Simulation summary

Crystal & Space group & System & Theory & Remark & Volume [Å³/atom] & measured \\
\hline
InGaZnO4 & R3m & +0.5% (10-10) biaxial strain & PET-MAD-S 1.6 (machine-learned potential) & - & 11.7 & - \\
GaInS2 & R3m & - & DFT-r2SCAN & - & 22.9 & - \\
SrPtSn & C2/m & - & DFT-r2SCAN & - & 26.7 & SrPtSn (Pnma): volume 23.97 Å³/atom (diffraction) \\
Y4Zr3O12 & P1 & no spin & DFT-r2SCAN & - & 13.1 & - \\
C7H7NO2S & P21/c & - & r2SCAN+rVV10 & - & 9.9 & - \\
Ta2W2Ir & I4/mmm & - & DFT-HSE06 & - & 16.3 & - \\
Mg3BN3 & P4/mmm & at 16 GPa & DFT-PBEsol & - & 9.6 & Mg3BN3 (P63/mmc) at ambient pressure: volume 12.46 Å³/atom (diffraction) \\
Ca2H3Br & P-3m1 & - & DFT-PBEsol & - & 14.4 & - \\
RhNi4 & I4/mmm & +2% (001) biaxial strain & DFT-r2SCAN & - & 11.5 & - \\
TiCuAuZn & F-43m & - & DFT-r2SCAN & - & 14.7 & - \\
La5In2Sb & I4/mcm & - & DFT-r2SCAN & - & 32.8 & - \\
ZrAu2In & Pmmm & - & DFT-r2SCAN & - & 19.8 & ZrAu2In (Fm-3m): volume 19.05 Å³/atom (diffraction) \\
MnRuP & P-62m & - & HSE12s & not the ground state & 13.6 & - \\
AuBiOTe & Cmme & 3 GPa & PET-MAD-S 1.6 (machine-learned potential) & - & 21.1 & - \\
TaMn2 & I4/mmm & - & vdW-DF-cx & - & 13.0 & TaMn2 (P63/mmc): volume 13.26 Å³/atom (diffraction) \\
MoAlGe & P3112 & - & DFT-r2SCAN & - & 15.0 & - \\
AgTe5 & Cmcm & - & r2SCAN+rVV10 & - & 29.4 & - \\
PuS2I2 & C2/m & - & r2SCAN+rVV10 & - & 34.3 & - \\
Al4S4TeSe & Imm2 & - & DFT-r2SCAN & - & 25.2 & - \\
Ba2AlH7 & C2/c & - & DFT-r2SCAN & - & 14.1 & volume 14.09 Å³/atom (diffraction) \\
AgAuGa2Se4 & I-4 & +0.75% strain applied along the [100] axis & DFT-r2SCAN & - & 24.7 & - \\
Y6NiS4 & Cmcm & - & DFT-r2SCAN & - & 22.5 & - \\
CsMn4AsS3 & Cmcm & - & DFT-HSE06 & - & 30.1 & - \\
Li2N3Br & P4/mbm & - & mBEEF & - & 14.8 & - \\